Computed values

LaNi7O12 [Im-3] by BEEF-vdW → theoretical band gap 0.0 eV
HfCo2/3C-SiC(001) by r²SCAN with HSE06 band edges (remark: this method failed its lab check) → electron barrier 0.66 eV, hole barrier 1.56 eV
SrPdRhO6 [P312] by r²SCAN and HSE06 → largest longitudinal e 0.13 C/m², largest longitudinal d 2.3 pC/N, largest shear d 6.6 pC/N, size of hydrostatic d 0.0 pC/N, largest longitudinal g 12.2 mV m/N, largest thickness coupling k2 0.0 %
CaZn2AlSi [I4mm] by DFT (r2SCAN) → bulk modulus 70 GPa
Tc(0001)/Zr2N2S(0001) by r²SCAN+rVV10 with HSE06 band edges (remark: this method failed a lab check: a barrier's change between two metals on one substrate) → electron barrier -0.10 eV, hole barrier 1.53 eV
BaMg4Ge3 [P4/mmm] by DFT (r2SCAN) → permittivity at 633 nm (ε1) 20, permittivity at 633 nm (ε2) 16
ZrTiZnGa [I-4m2] by PET-MAD-S 1.6 (machine-learned potential) → lowest optical phonon at the zone centre (negative if imaginary) 142.0 cm⁻¹
KHg2RhBr8 [P-1] by r²SCAN+rVV10 → electrons per atom (filled shells, K 3p) 6.0, band centre from the valence band top (filled shells, K 3p) -12.42 eV, electrons per atom (filled shells, Hg 5d) 10, band centre from the valence band top (filled shells, Hg 5d) -5.94 eV, electrons per atom (filled shells, Rh 4d) 7.8, band centre from the valence band top (filled shells, Rh 4d) -2.05 eV
Na3LiPu3S8 [R-3m] by hybrid DFT (HSE06) → theoretical band gap 1.4 eV
inverse spinel magnesium ferrite [Imma] by PBE+U → spin moment of Fe 3.84 μB; vs measured: MgFe2O4 (spinel, Fd-3m): ordered moment = 2.48 μB (for Fe, Fe3+ on octahedral B site, 14 mol% Mg on A sites, neutron diffraction)
YAgSn [P6_3mc], mobile holes (h⁺) by r²SCAN + SOC (remark: The undoped crystal's own electrons and holes change the coefficient by 10 μV/K or more up to 10²⁰ per cm³ at 300 K, up to 10²⁰ at 600 K and up to 10²¹ at 900 K, and the second set's often at heavier doping and lower temperature too. Those values, of which some even have their sign reversed, hang on the overlap, and on giving electrons and holes the same relaxation time. r2SCAN can close a real gap. HSE06 gives these bands no gap) → Seebeck coefficient at 900 K (doping 1e+18 per cm³) -29 μV/K, Seebeck coefficient at 900 K (doping 1e+19 per cm³) -29 μV/K, Seebeck coefficient at 900 K (doping 1e+20 per cm³) -26 μV/K, Seebeck coefficient at 900 K (doping 1e+21 per cm³) 30 μV/K
rutile TiO2 [P42/mnm], Ti vacancy by hybrid DFT (HSE06) → transition level above valence band (+1/-4) 1.14 eV, transition level below conduction band (+1/-4) 2.26 eV
V2FeNi9 [P4/mmm] by DFT (r2SCAN) → nearest neighbours (V–Ni) 2.46 Å, nearest neighbours (Fe–Ni) 2.48 Å, nearest neighbours (Ni–Ni) 2.48 Å
Ta2W3Mo2 [C2/m], neutral Mo-on-Ta antisite, relative to the pure elements, supercell of 28 atoms by DFT (PBEsol) → formation energy 0.2 eV
tetragonal barium dioxide by DFT (r2SCAN) → shear modulus 39.9 GPa, Young's modulus 102 GPa, Poisson ratio 0.28, density 5.65 g/cm³, hydrostatic bulk modulus 77.1 GPa, universal anisotropy index 0.38; vs measured: density = 5.43 g/cm³ (tetragonal), bulk modulus = 105 GPa
CuAuSi [Fmmm] by DFT (r2SCAN) → theoretical band gap 0.0 eV
Sr2Mn(BO3)2 [R-3m] by r²SCAN + SOC → magnetic anisotropy constant 0.020 MJ/m³
ZrGe2/ZnO(0001) by r²SCAN with HSE06 band edges (remark: this method failed its lab check) → electron barrier -1.05 eV, hole barrier 3.55 eV
KGd2NbO6 [C2/m] by DFT (r2SCAN) → quadrupole coupling size (Nb) 68.2 MHz, highest NQR line (Nb) 11.4 MHz
Co7Ni8Ga [I4/mmm] by DFT (r2SCAN) → density 9.17 g/cm³, energy above competing phases 41 meV/atom, cohesive energy 4.62 eV/atom, states at Fermi level 0.66 per eV per atom
MgNiCuZn [F-43m], at 2.5 GPa by PET-OMat-S (machine-learned potential) → lowest optical phonon at the zone centre (negative if imaginary) 136.3 cm⁻¹
Sc2STe2 [R-3m], +1.6% biaxial strain in the (0001) plane, other dimensions held by r²SCAN+rVV10 → mean distance to the nearest neighbour 2.807 Å, shortest distance from S to its first shell of neighbours 2.795 Å, longest distance from S to its first shell of neighbours 2.795 Å
ZrV5P3 [P2_1/m] by DFT (r2SCAN) → log moment slope with log volume 12.5, hydrostatic bulk modulus 175 GPa
ordered Cs0.75Rb1.25Te [Pm] by hybrid DFT (HSE06) → lowest optical phonon at the zone centre (negative if imaginary) 15.67 cm⁻¹
LiFePO4 [Cmcm] by r²SCAN+U → shear modulus 56.1 GPa, Young's modulus 145 GPa, Poisson ratio 0.29, density 3.70 g/cm³, hydrostatic bulk modulus 117 GPa, universal anisotropy index 0.18; vs measured: LiFePO4 (olivine, Pnma): bulk modulus = 106 GPa (powder, equation of state); LiFePO4 (triphylite, Pnma): density = 3.58 g/cm³ (specific gravity)
K2PmYS4 [P2/m] by r²SCAN+rVV10 shifted to the HSE06 gap → refractive index at 589 nm (perpendicular to the ab plane) 2.17, refractive index at 589 nm (along b) 2.31, refractive index at 589 nm (along a) 2.31
Hf4BO3 [Pm-3m], on the lattice of Hf4BN3 by DFT-LDA → density of states within about 0.2 eV of the Fermi level 0.432 states/eV per atom
MnSnSe4 [P2/m], at 600 K by r²SCAN+rVV10 → median free path (heat carriers) 30 nm, median speed (heat carriers) 2.3 km/s, median lifetime (heat carriers) 11 ps
Y8As3PTe3 [R-3m] by r²SCAN+rVV10 → states at Fermi level with spin-orbit coupling 0.45 per eV per atom
TaNi2Ir [Cmcm] by DFT (r2SCAN) → resistivity times mean free path along worst axis 61.3 ×10⁻¹⁶ Ω m²
YZr11 [P6/mmm] by DFT (r2SCAN) (remark: metallic, and in good metals electrons carry most of the heat) → bulk over shear modulus 2.47, longitudinal sound speed 4.51 km/s, transverse sound speed 2.31 km/s, mean sound speed 2.59 km/s, Debye temperature 267 K, minimum lattice thermal conductivity 0.61 W/(m K)
Ta5MoCN5 [P3m1] by DFT (PBEsol) → theoretical band gap 0.0 eV